Calculated properties

compound & symmetry & case & theory & remark & result & expt. \\
\hline
TiPdSi & F-43m & - & PBEsol & - & E$_f$ -0.70 eV per atom & - \\
1T-PtTe$_2$ & - & - & PBE & - & mass density 9.58 g/cm3; energy relative to competing phases -75 meV/atom; energy of cohesion 3.85 eV per atom; DOS at the Fermi level 0.44 per eV per atom & density 10.16 g/cm³ (moncheite) \\
Cu1 O1 & P4/mbm, No. 127 & - & r²SCAN & the magnetic order is undecided & net spin moment 0.24 Bohr magnetons per atom & - \\
Li2CrH7 & I4/mmm & - & r²SCAN & - & E$_f$ -0.11 eV per atom & - \\
A-La$_2$O$_3$ & - & at 4 GPa & r²SCAN & - & V/N 15.9 Å3/atom & La2O3 (Ia-3) at ambient pressure: volume 18.62 Å³/atom (diffraction) \\
As1 Mg3 Sb1 & Pmm2, No. 25 & neutral arsenic vacancy, 30-atom cell, from the pure elements & LAK & doubtful: it includes the strain energy of another functional's geometry & formation energy 3.63 eV & - \\
CoNiGeSi & P21/m & - & PBEsol & - & E$_f$ -0.47 eV per atom & - \\
Cu2 Os2 Ti3 & I4/mmm, No. 139 & - & PBE & - & mass density 10.87 g/cm3; energy of cohesion 6.14 eV per atom; DOS at the Fermi level 0.47 per eV per atom & - \\
Ni2 S2 Tl1 & I4/mmm, No. 139 & - & r²SCAN & - & net spin moment 0.00 Bohr magnetons per atom & - \\
I2 Pb1 & - & bismuth-for-lead substitution in a sheet, 1 in 12 & r²SCAN & - & total spin magnetic moment of the cell 1 Bohr magnetons; max. atomic spin moment m$_s$ 0.396 Bohr magnetons & - \\
Bi2 Mo1 O6 & Aea2, No. 41 & - & r2SCAN, of the electrons alone, at long wavelengths & - & birefringence magnitude 0.089; refr. index 2.443 & - \\
NaCrTe2 & R-3m & - & HSE06 & - & calculated E$_g$ (direct) 1.48 eV & - \\
CdZnSSe & Pmm2 & +3.6% uniaxial strain along [010] & PBEsol & - & electron band mass 0.10 m_0 & - \\
Ag1 Al2 Co1 & Fm$\bar{3}$m, No. 225 & - & PBEsol & - & lowest optical-branch frequency at the BZ center (negative for an imaginary mode) 129.5 cm-1; λ 0.488; mean free path of electrons at 300 K 8.561 nm & - \\
antifluorite Na$_2$Te & - & -3% uniaxial strain along [001] & PBEsol & - & calculated E$_{gap}$ 1.99 eV & - \\
C1 Ca1 Se3 & R$\bar{3}$c, No. 167 & - & PBEsol & - & C33 29.53 GPa; C44 13.49 GPa; Poisson's ratio (Voigt–Reuss–Hill average) 0.367; polycrystalline longitudinal elastic wave velocity v$_l$ 3.496 km/s; isotropic aggregate V$_S$ 1.604 km/s; Θ$_D$ (elastic) 182.2 K & - \\
Cd2 Te3 Zn1 & I$\bar{4}$m2, No. 119 & - & PBEsol & doubtful & average ε$_∞$ 9.356; directionally averaged long-wavelength refractive index 3.059 & - \\
In2 S4 Zn1 & Cmmm, No. 65 & - & PBE & - & E$_f$ -0.42 eV per atom & - \\
Pd3 Sb1 & Pmmn, No. 59 & - & r²SCAN & - & mass density 11.29 g/cm3; energy relative to competing phases 41 meV/atom; energy of cohesion 4.10 eV per atom; DOS at the Fermi level 0.53 per eV per atom & - \\
Pb1 S1 & Cmcm, No. 63 & - & HSE06 & - & calculated E$_g$ (direct) 1.68 eV & Pb1 S1 (rocksalt, Fm-3m): smallest direct gap 0.41 eV (300 K, direct) \\
KClO$_3$ phase II & - & - & r²SCAN & - & net spin moment 0.00 Bohr magnetons per atom & - \\
Cd1 Ge1 N2 & R$\bar{3}$m, No. 166 & - & PBE+D3(BJ) & - & lowest optical-branch frequency at the BZ center (negative for an imaginary mode) 104.3 cm-1 & - \\
Cl9 La2 Lu1 & P6$_3$, No. 173 & - & HSE06 & - & V/N 32.0 Å3/atom & - \\
Al2 As1 P1 & I$\bar{4}$2d, No. 122 & - & PET-OMAD-S (machine-learned potential) & - & C44 51.28 GPa; Poisson's ratio (Voigt–Reuss–Hill average) 0.281; empirical Vickers hardness estimate 5.872 GPa; polycrystalline longitudinal elastic wave velocity v$_l$ 6.449 km/s; isotropic aggregate V$_S$ 3.559 km/s; Θ$_D$ (elastic) 423.9 K & - \\
In1 Na2 Tl1 & F$\bar{4}$3m, No. 216 & - & r²SCAN & - & mass density 5.98 g/cm3; energy relative to competing phases 6 meV/atom; energy of cohesion 1.86 eV per atom; DOS at the Fermi level 0.20 per eV per atom & - \\
magnesium-doped CuScO$_2$ with a dopant concentration of 10^20.7 cm⁻³, grown at 1100 °C and a hydrogen partial pressure of 10^0 bar with anion and copper shares of 0.5 and 1 respectively & - & - & VASP (PBEsol with hybrid band edges) & hydrogen from H2 or its compound with the anion, whichever gives it the lower chemical potential & log₁₀ of the hole density in cm⁻³ 19.45; log₁₀ solid solubility (cm⁻³) 20.64; supersaturation expressed as a chemical potential difference 0.0304 eV & - \\
AlB2-type VB2 & P6/mmm & +0.75% uniaxial strain along [11-20] & r²SCAN & - & lowest optical-branch frequency at the BZ center (negative for an imaginary mode) 470.1 cm-1; λ 0.322; mean free path of electrons at 300 K 9.321 nm & - \\
Ba2ZrSnO6 & Fm-3m & neutral Zr vacancy, 40-atom cell, from the pure elements & r²SCAN & doubtful: it includes the strain energy of another functional's geometry & formation energy 18.06 eV & - \\
C9 Th1 & P$\bar{3}$m1, No. 164 & - & r2SCAN+rVV10 & - & E$_f$ -0.03 eV per atom & - \\
Ir2 Sc1 Y1 & Fm$\bar{3}$m, No. 225 & - & r²SCAN & - & mass density 11.77 g/cm3; energy relative to competing phases 61 meV/atom; energy of cohesion 6.53 eV per atom; DOS at the Fermi level 0.32 per eV per atom & - \\
Ba1 Li1 Se4 Ta1 & P2/m, No. 10 & - & r2SCANh & - & calculated E$_{gap}$ 0.73 eV & - \\
F2 Pb1 Sn1 & P6$_3$/mmc, No. 194 & - & r2SCAN+rVV10 & - & V/N 25.1 Å3/atom & - \\